Simulation summary

According to GW (G0W0 from PBE), trigonal CaCd$_2$P$_2$ in P$\bar{3}$m1 (+2% biaxial strain in the (0001) plane) has a calculated E$_g$ (direct) of 1.315 eV. Experimentally, unstrained CaCd2P2 (P-3m1) has a band gap of 1.58 eV (powder, photoluminescence).
At the DFT (r2SCAN) level, orthorhombic HfAu$_4$Ga in Cmmm shows a Hf-5d N(E$_F$) per eV per Hf atom of 0.32, an Au-5d N(E$_F$) per eV per Au atom of 0.051, a Ga-4s N(E$_F$) per eV per Ga atom of 0.22 and a Ga-4p N(E$_F$) per eV per Ga atom of 0.11.
At the DFT (r2SCAN) level, hexagonal BaAgHgGa$_3$ in P6$_3$/mmc shows a bulk modulus of 55 GPa.
At the r2SCAN+rVV10 level, BaRhAs2 in Cmcm shows a formation energy from the elements of -0.94 eV per atom.
According to r2SCAN+U, monoclinic Co$_3$Mn$_4$O$_{14}$ in Cc has an interlayer sliding barrier of 0.06 meV/Å² and an energy barrier for interlayer sliding at the more resistant gap if two exist of 0.06 meV/Å².
According to r2SCAN with HSE06 band edges, Vac$_\text{O}$ in hexagonal SrNb$_4$O$_{11}$ in P6$_3$22 (site 12i at 0.06 0.44 0.65) (remark: further charges may be stable) has an unpaired electron count at charge +2 of 0.00 and an unpaired electron count at charge +1 of 1.
According to DFT (r2SCAN), Ti2ZnGe in I4/mmm has an in-plane ρ$_0$ × λ (⊥ c) of 11.14 10⁻¹⁶ Ω m² and a ρ$_{0λ}$ along c of 13.35 10⁻¹⁶ Ω m².
According to DFT (r2SCAN), rhombohedral CaYPS in R3m has an in-plane (ab) hole effective mass of 0.55 m₀ and a c-axis hole effective mass of 0.80 m₀.
At the DFT (r2SCAN) level, the Mössbauer hyperfine parameters of 189Os in cubic OsSi in Pm$\bar{3}$m shows an Os IS (vs. 189Ir source) of 0.74 mm/s and an electric quadrupole interaction parameter eQV_zz for osmium of 0.00 mm/s.
At the DFT (PBEsol) level, tetragonal NaAu$_5$Zn in I$\bar{4}$m2 (on the lattice of SrAu5Zn) (remark: doubtful: the k-mesh, or the interpolation on it, may be too coarse) shows a density of electronic states g(E) within roughly 0.2 eV on either side of the Fermi level of 0.241 states/eV per atom.
According to r2SCAN+rVV10, AlGaN$_2$(010) [wurtzite (10-10)] on top of aluminum fluoride (01$\bar{1}$2) has a W$_{sep}$ of 0.926 J/m², a shortest distance across the interface of 1.90 Å and an interface dipole of -2.42 eV.
At the DFT (r2SCAN) level, tetragonal ZrW$_6$Mo in P4/mmm shows a DOS(E$_F$) (with SOC) of 0.39 per eV per atom.